DFT results

Crystal  Space group  System  Functional  Remark  Result  experiment
Li1 Sb1 Sr1  P-62m, no. 189  -  DFT-LDA  -  density 4.55 g/cc  -
Cs1 F5 Zn2  P-62m, no. 189  -  GGA-PBE  -  magnetic moment per atom 0.0 μB/atom  -
Hf2 N1 Zr1  P63/mmc, no. 194  -  r2SCAN meta-GGA  -  V/N 18 A^3/atom  -
D022 TiAl3  -  -  EAM (force field)  doubtful: it relaxed to a cell whose proportions differ from the given one's by over 8%  V/N 17 A^3/atom  -
B6 Ca2 O11  P21/c, no. 14  -  r2SCAN meta-GGA  -  magnetic moment per atom 0.0 μB/atom  -
AcBO3  P21/m  temperature: 300  Boltzmann equation in PET-OMat, on a structure that the potential relaxed and DFT didn't  -  relative coherence contribution to the lattice thermal conductivity at 300 K (BTE, machine-learned potential) 13 %; relative weight of the four-phonon channel in the scattering of phonons that carry heat, from MLIP-based Boltzmann transport at 300 K 16 %; phonon mean free path at which the normalized cumulative κL reaches 0.5 (BTE with an MLFF, T = 300 K) 12.1 nm  -
BaAlSn  P-6m2  -  r²SCAN+rVV10  -  density 4.88 g/cc; E_compound − E_competing phases 17 meV/atom; E_coh per atom 3.72 eV/atom; Fermi-level density of states 0.44 per eV per atom  -
ordered Ga0.5Al0.5P  R3m, no. 160  -  GGA-PBEsol  -  electron band mass 0.33 m_0  -
Br6 Cu2 Pd1  P-3, no. 147  -  r2SCAN meta-GGA  -  calculated band gap Eg 0.4 eV  -
Ag1 Li1 S4 Y2  P2/m, no. 10  element: Ag  PBEsol, harmonic  -  lowest zone-centre optic phonon wavenumber calculated with PBEsol (negative when imaginary) -15 cm-1; highest zone-centre vibrational frequency in PBEsol neglecting LO–TO splitting 293 cm-1; lowest phonon frequency at cell-doubling q-points (PBEsol, negative if imaginary) -32 cm-1; PBEsol frequency of the most unstable phonon mode (negative, or 0 if no mode is unstable) -32 cm-1; ω_max (PBEsol phonons) 336 cm-1  -
Ba1 La1 Li1 O6 W1  I-4, no. 82  -  HSE06 hybrid DFT  -  calculated lowest direct bandgap 4.73 eV; density 7.23 g/cc  -
K1 Te2 Y1  R-3m, no. 166  -  PBE0@PBE  -  calculated minimum direct band gap 3.764 eV  -
Br1 Ca2 F2  P4/nmm, no. 129  -  r²SCAN, from the optical spectrum  -  plasma frequency of the conduction electrons 2.30 eV  -
Al1 La2 O6 Sc1  C2/m, no. 12  -  HSE06 hybrid DFT  -  V/N 12 A^3/atom  -
Al1 C2 N1 Sc2 W2  P63/mmc, no. 194  -  r2SCAN meta-GGA  -  charge-current spin polarization Pj (majority spin positive) 0.0 %; min. plasma freq. over all directions 1.26 eV; largest principal plasma frequency 1.88 eV; ρλ product 39.3 10⁻¹⁶ Ω m²; ρ0λ along the optimal transport axis 32.0 10⁻¹⁶ Ω m²; resistivity–mean free path product along the least favorable axis 72.0 10⁻¹⁶ Ω m²  -
TeIBr  P21/m  -  r2SCAN meta-GGA  -  formation energy -0.2 eV/atom  -
Ag1 Er1 Ge1  P-62m, no. 189  -  GGA-PBE  -  density 9.41 g/cc; E_compound − E_competing phases -80 meV/atom; Fermi-level density of states 0.13 per eV per atom  -
C1 Nb1 Ti1  P3m1, no. 156  -  PET-OMAD-S (machine-learned potential)  without LO-TO splitting  maximum zone-center phonon frequency (no LO-TO splitting) 630 cm-1  -
Ca1 Cu1 S2  P4/mmm, no. 123  -  revPBE  -  ⟨vF⟩ 6.744 10⁵ m/s  -
C1 Nb2  P-3m1, no. 164  -  r2SCAN meta-GGA  -  bulk resistivity at room temperature 23 μΩ·cm  C1 Nb2 (hcp, P63/mmc): resistivity = 65 μΩ cm (298 K)
B1 N1  F-43m, no. 216  -1% biaxial strain in the (111) plane  GW (G0W0 from PBEsol)  -  calculated minimum direct band gap 10.90 eV  B1 N1 (hexagonal (layered), P63/mmc): smallest direct gap = 6.42 eV (film, 300 K, photocurrent excitation spectroscopy)
Ca1 Lu1 Se2  I41/amd, no. 141  -  r2SCAN meta-GGA  -  spectral width of the transparent region above the lowest plasmon frequency 0.10 eV; energy width of the hyperbolic regime 0.00 eV; chroma in the L*a*b* color space 19; color coordinate L* 37; a* value 19; b* 2  -
tetragonal perovskite BaZrS3  -  -  r²SCAN+rVV10  -  static dielectric constant 71  BaZrS3 (distorted perovskite (GdFeO3 type), Pnma): static permittivity = 80 (single crystal, impedance spectroscopy)
cubic K3Bi  Fm-3m  -  GGA-PBEsol  doubtful  orientationally averaged effective hole mass (harmonic average) 0.172 m_0  -